Simulation summary

β-GaS (P6$_3$/mmc) by DFT (r2SCAN) -> net magnetic moment 0.00 μB/atom
AuPt$_2$La$_4$ (C2/c) by DFT (r2SCAN) -> net magnetic moment 0.00 μB/atom
AuNaTe (Cmme) by HSE06 with spin-orbit coupling -> excess of the least direct gap over the band gap by HSE06 with spin-orbit coupling 0.73 eV, narrowing of HSE06's band gap by spin-orbit coupling 0.09 eV
Be(N3)Br (P21/c) by r2SCAN+rVV10 -> calculated band gap 4.37 eV
Cr$_2$NiS$_4$ (C2/m) by r2SCAN+rVV10 (remark: the magnetic order is undecided) -> net magnetic moment 0.00 μB/atom
ErAg2In (Fm-3m) by DFT (r2SCAN) (remark: 4f moments left out) -> net magnetic moment 0.00 μB/atom
La$_2$Sr$_2$Sb$_3$ (Fdd2) by DFT (r2SCAN) -> volume 34.3 Å³/atom
PdAsP (P-1) by r2SCAN+rVV10 -> formation energy -0.38 eV/atom
Be$_2$MgF$_6$ (I$\bar{4}$2m) by DFT (r2SCAN) -> formation energy -3.53 eV/atom
TaCu$_3$S$_4$ (I$\bar{4}$2m) by DFT (r2SCAN) -> calculated smallest direct gap 0.913 eV
G-phase Co$_{16}$Zr$_6$Si$_7$ by DFT (r2SCAN) -> largest atomic moment 1.22 μB, magnetisation 0.00 T, size of the spin polarisation at Fermi level 0.0 %, lead of parallel spins over the best other order -30 meV per magnetic atom
BeSn$_4$O$_8$B$_2$ (P$\bar{4}$) by DFT (r2SCAN) -> net magnetic moment 0.00 μB/atom
pyrite-type CuSe$_2$ by PET-OMAD-S (machine-learned potential) -> longitudinal speed of sound in a polycrystal 4.010 km/s, transverse speed of sound in a polycrystal 1.858 km/s, elastic Debye temperature 236.2 K; vs experimental value: Debye temperature = 250 K (calorimetric, low-temperature specific heat)
Rb2CoVS4 (Fddd) by r2SCAN+rVV10 -> density 3.28 g/cm³, cohesive energy 4.20 eV/atom
ScOCl (R$\bar{3}$m) by DFT (r2SCAN) -> net magnetic moment 0.00 μB/atom
ScKP$_2$O$_7$ (R3m) by hybrid DFT (HSE06) -> calculated band gap 6.53 eV
zinc blende GaAs (F$\bar{4}$3m), +3% uniaxial strain along [001], other dimensions held by PBE0 -> calculated band gap 1.61 eV; vs experimental value: unstrained GaAs (zincblende, F-43m): band gap = 1.43 eV
In2PAs (P-4m2) by DFT (PBEsol) (remark: without LO-TO splitting) -> highest zone-center phonon frequency 310 cm-1
cubic LiI by DFT (PBE) -> shear modulus (Hill average) 12.46 GPa, Young's modulus (Hill average) 30.92 GPa, elastic constant C11 33.33 GPa, elastic constant C12 13.13 GPa, elastic constant C44 14.34 GPa, highest zone-centre vibration of the computed cell 133.4 cm⁻¹; vs experimental value: shear modulus = 10.89 GPa (NaCl structure, polycrystal, 298 K, Voigt-Reuss-Hill average of single-crystal constants, from single-crystal elastic constants), Young's modulus = 27.45 GPa (NaCl structure, polycrystal, 298 K, Voigt-Reuss-Hill average of single-crystal constants, from single-crystal elastic constants), C11 = 29.07 GPa (NaCl type, single crystal, 295 K), C12 = 14 GPa (300 K), C44 = 13.5 GPa (rock salt, single crystal)
defect chalcopyrite In$_2$HgTe$_4$ by DD-RSH-CAM with spin-orbit coupling -> calculated excess of the least direct gap over the band gap by DD-RSH-CAM 0.00 eV
AuCuS (Fddd) by DFT (r2SCAN) -> net magnetic moment 0.00 μB/atom
Heusler InPt$_2$Sc by DFT (r2SCAN) -> formation energy -1.01 eV/atom
Ni$_2$CdF$_7$ (C2/c) by r2SCAN+U -> net magnetic moment 0.00 μB/atom
Mo$_2$TaTi (P4mm) by DFT (PBEsol) -> lowest optical phonon at the zone centre (negative if imaginary) 123.0 cm⁻¹, resistivity from phonons at 300 K (in the basal plane) 13.76 μΩ cm, resistivity from phonons at 300 K (along c) 18.68 μΩ cm, electron-phonon coupling constant λ 0.593, electrons' mean free path at 300 K 4.804 nm
SnGaAgSe$_4$ (I$\bar{4}$) by r2SCAN+rVV10 -> formation energy -0.47 eV/atom
H–Si(μ-S)Si–Br surface dimer (strain ε = +2%) by VASP (PBE, half hole) -> Si 2p shift of the right atom 1.18 eV
Ta3W3Al2 (R32) by PET-OMAD-S (machine-learned potential) -> shear modulus (Hill average) 92.13 GPa, Young's modulus (Hill average) 240.4 GPa, elastic constant C11 322.5 GPa, elastic constant C12 139.9 GPa, elastic constant C13 154.4 GPa, elastic constant C33 305.1 GPa
Be2GaAsTe2 (P3m1) by DFT (r2SCAN) -> formation energy -0.45 eV/atom
Hf2Ti2Cu3 (P6/mmm) by DFT (r2SCAN) -> density 9.76 g/cm³, cohesive energy 4.93 eV/atom, states at Fermi level 1.05 per eV per atom
ScPtAs (Pnma) by DFT (PBE) -> volume 17.4 Å³/atom
W$_3$La$_2$O$_{12}$ (C2/c) by hybrid DFT (HSE06) -> calculated least direct gap 5.43 eV
BeCs$_2$SiO$_4$ (C2) by r2SCAN+rVV10 -> Debye mean of the sound speeds 2.00 km/s, highest sound speed in any direction 6.57 km/s, lowest sound speed in any direction 0.90 km/s, acoustic impedance of a polycrystal 16.7 MRayl, least lattice thermal conductivity at 300 K by Cahill's model 0.61 W/(m K)